Simulation summary

Within DFT (PBEsol), PtAu (R3̄m) is found to have a volume of 16 Å³ per atom.
Within LDA against the same mixture, TaOs₃SiB (P6̄2m) (compare: mixture) is found to have an energy in LDA above the mixture of its competing phases of 46 meV per atom.
Within r2SCAN meta-GGA, Tl3AuTeO5 (P-1) is found to have a theoretical least direct gap of 1.84 eV.
Ca2PdIn (P4/mmm) was studied in r2SCAN meta-GGA, where its volume equals 25 Å³ per atom.
Within DFT (PBEsol), ScInN₂ (C2/m) (under +0.75% shear between [001] and [010]) is found to have a theoretical smallest direct gap of 1.437 eV.
GaAlN2 (P3m1) was studied in DFT (PBEsol), where its bulk modulus equals 196 GPa.
Measurements on bulk Ta2O5 (Amm2) find a band gap of 4.0 eV (powder, diffuse reflectance). a (001)-oriented B-tantalum pentoxide surface (8.0 Å thin film) was studied in DFT-LDA, where its theoretical smallest direct gap equals 2.926 eV.
Within r2SCAN meta-GGA, t-zirconia is found to have a net moment of 0.0 μB per atom.
Within PET-OMat-S (machine-learned potential), WC-type molybdenum monocarbide (uniaxial [112̄0] strain of -0.75%) is found to have an energy relative to the unstrained cell of 1.133 meV/atom and a uniaxial stress, positive in tension of -4.421 GPa.
In the lab, RbF (Fm-3m) shows a Poisson's ratio of 0.276 (298.15 K), a longitudinal speed of sound of 3.416 km/s (rock salt, 295 K, Hill average of single-crystal constants, ultrasonic pulse), a transverse speed of sound of 1.828 km/s (rock salt, 295 K, Hill average of single-crystal constants, ultrasonic pulse) and a Debye temperature of 216 K (NaCl structure, 298 K, from Debye-Waller factors, X-ray/neutron diffraction or Mossbauer). Within DFT (PBE), rock-salt RbF (Fm-3m) is found to have a Poisson's ratio (Hill average) of 0.275, a longitudinal speed of sound in a polycrystal of 3.421 km/s, a transverse speed of sound in a polycrystal of 1.905 km/s and an elastic Debye temperature of 220.1 K.
NaBa₂H₂I₃ (Imm2) was studied in r2SCAN meta-GGA, where its volume equals 34 Å³ per atom.
AuCu3-type YIn₃ (Pm3̄m) (at p = 2 GPa) was studied in r2SCAN meta-GGA, where its electron-phonon coupling constant λ equals 0.459 and its electrons' mean free path at 300 K equals 10.25 nm.
As measured, KBrO3 (R3m) has a refractive index of 1.678 (powder, at 589 nm, in the basal plane, grain immersion). Within r²SCAN, of the electrons alone, at long wavelengths, KBrO₃ (potassium bromate) (R3m) is found to have a refractive index of 1.674 and a birefringence of 0.139.
Within r2SCAN meta-GGA, ZrTiCr₂Ge₂ (P6̄2m) is found to have a net moment of 0.6 μB per atom.
NiBe₇C₂ (I4/mmm) was studied in r2SCAN meta-GGA, where its density equals 3.28 g/cm³, its energy above competing phases equals 61 meV/atom, its cohesive energy equals 4.88 eV/atom and its states at Fermi level equals 0.06 per eV per atom.
Within r²SCAN+rVV10, Cs₂Au₃P₂H (R3̄m) is found to have a density of 6.87 g/cm³ and a cohesive energy of 3.25 eV/atom.